Calculated properties

Ti(0001) on YF3(111) (β-YF3 structure) by r2SCAN+rVV10 => interfacial separation 1.55 Å
Ni$_{2}$Zn$_{3}$Zr$_{2}$ in C2/m by DFT-r2SCAN => shear elastic modulus 57.4 GPa, elastic modulus (E) 151 GPa, Poisson's coefficient ν 0.32, mass per unit volume 7.75 g/cm³, bulk modulus (K) 136 GPa, Ranganathan–Ostoja-Starzewski anisotropy index 0.52
ε-dititanium nitride by DFT-r2SCAN => compression modulus 217 GPa
Cl$_{3}$FMn$_{2}$ in C2/m by r2SCAN+U+rVV10 => volume per atom 22.5 Å3/atom
BiCl$_{6}$HK$_{2}$ in P1 by r2SCAN+rVV10 shifted to the HSE06 gap => RI (long-wavelength limit) 1.79, electronic contribution to the dielectric constant 3.19, real refractive index (589 nm) 1.83, optical anisotropy Δn in the long-wavelength limit 0.069, optical anisotropy Δn (589 nm) 0.075, Abbe number 25
B$_{30}$Ca$_{5}$Si$_{4}$ in Amm2 by DFT-r2SCAN => net magnetic moment μ 0.00 Bohr magnetons per atom
Al$_{16}$Pt$_{7}$Zr$_{6}$ in Fm$\bar{3}$m by DFT-r2SCAN => real part of the dielectric constant at a wavelength of 633 nm 8.3, dielectric loss factor ε″ at 633 nm wavelength 19
AlLaY$_{2}$ in Immm by DFT-r2SCAN => volume per atom 30.3 Å3/atom
Ge$_{6}$SSe$_{4}$Te in P1 by DFT-PBEsol => a-axis lattice constant 3.937 Å, unit cell dimension b 6.819 Å, unit-cell parameter c 10.72 Å
LiCu2P2 in I4/mmm by DFT-r2SCAN => EFG asymmetry parameter η at the P site 0.00
BaO$_{6}$Te$_{2}$ (110) surface in Cmcm by band alignment in G0W0 (on r2SCAN's bands) => surface G₀W₀ ionisation potential (IP) 7.20 eV, electron affinity χ of the lowest-energy surface from G_0W_0 3.09 eV
PdPtAl2 in P21 by DFT-r2SCAN => ħω_p 3.30 eV, r.m.s. Fermi speed 5.46 ×10⁵ m/s, ρ$_{0}$ × λ 26.3 ×10⁻¹⁶ Ω m², ω$_{p}$,min 3.09 eV, largest intraband plasma frequency 3.51 eV, electrical resistivity times electron mean free path (ρ·λ) for transport along the best axis 23.5 ×10⁻¹⁶ Ω m²
Co$_{2}$In$_{2}$Ir$_{2}$MnTi in P$\bar{4}$m2 by DFT-r2SCAN => absolute value of eQV_zz/h at the manganese nucleus 1.90 MHz, Mn NQR frequency ν$_{NQR}$ (highest line) 0.570 MHz, electric field gradient V$_{zz}$ at Co -1.57 ×10²¹ V/m², EFG asymmetry parameter η at the Co site 0.01, absolute value of eQV_zz/h at the cobalt nucleus 15.9 MHz, Co NQR frequency ν$_{NQR}$ (highest line) 3.42 MHz
ordered Sn$_{0.25}$Ge$_{0.75}$O$_{2}$ in Immm, N substitutional on O, 4j, frac. coords. 0.5 0 0.31 by r2SCAN with HSE06 band edges => zero-phonon line (ZPL) for hole capture at q = -1 2.28 eV, relaxation energy for hole capture in charge state -1 1.12 eV, avg. phonon energy (h⁺ capture at q = -1) 58 meV, lower limit of the Huang-Rhys parameter for hole capture at q = -1 19.1, crossing-point barrier for nonradiative multiphonon hole capture by the center in charge state -1 0.30 eV, E$_{em}$ (radiative h⁺ capture, initial charge -1) 1.16 eV
InP$_{7}$Sc$_{4}$Y$_{2}$ in R$\bar{3}$m, P = 4.5 GPa by DFT-r2SCAN => a-axis lattice constant 3.807 Å, unit-cell parameter c 65.12 Å, mass per unit volume 4.201 g/cm³, mean nearest-neighbour distance 2.674 Å, average distance from the P site to its 6 nearest neighbors 2.691 Å
Ag$_{3}$NiY$_{2}$ in Pmm2 by DFT-r2SCAN => ħω_p 4.55 eV, r.m.s. Fermi speed 4.89 ×10⁵ m/s, ρ$_{0}$ × λ 12.6 ×10⁻¹⁶ Ω m², ω$_{p}$,min 3.40 eV, largest intraband plasma frequency 5.28 eV, electrical resistivity times electron mean free path (ρ·λ) for transport along the best axis 9.68 ×10⁻¹⁶ Ω m²
F$_{8}$K$_{2}$PbSr in P2/m by DFT-r2SCAN => energy above the convex hull 54 meV/atom, cohesive energy 4.08 eV/atom, mass per unit volume 4.45 g/cm³, ΔH$_{f}$ (incl. SOC) -2.946 eV/atom
GeS$_{3}$Sn in P2$_{1}$/c by BLYP (remark: it relaxed far from the starting structure) => volume per atom 52.0 Å3/atom; vs experiment: volume = 24.47 Å³/atom (diffraction)
Li6Cd5SnSb4 in I-4, (210) surface by r2SCAN+rVV10 => specific surface energy 0.58 J m⁻²
Au$_{2}$Mg$_{3}$PdSc$_{3}$ in P$\bar{6}$2m by DFT-r2SCAN (remark: metallic, and in good metals electrons carry most of the heat) => K/μ 4.76, longitudinal sound velocity 4.08 km s⁻¹, transverse speed of sound 1.65 km s⁻¹, mean sound speed 1.87 km s⁻¹, Debye temperature 206 K, minimum lattice thermal conductivity κ$_{min}$ 0.56 W m⁻¹ K⁻¹
Hf$_{28.2}$La$_{4.1}$Y$_{2.1}$O$_{65.6}$ glass by r2SCAN with HSE06's shift (remark: a learned potential made the glass) => calculated E$_{g}$ (Tauc) 5.460 eV, optical constant n at 633 nm 2.080
cubic Laves phase Mg$_{2}$Th (110) surface, ThMg termination above Mg by DFT-r2SCAN => work function φ 3.52 eV
FeRuSi$_{8}$ in Cmmm by DFT-r2SCAN => wavenumber of the lowest-lying optical phonon at the Brillouin zone centre (negative if imaginary) -168.0 cm^-1
MgNi$_{3}$S$_{4}$ in P$\bar{4}$3m by PET-OMat-S (machine-learned potential) => volume per atom 17.2 Å3/atom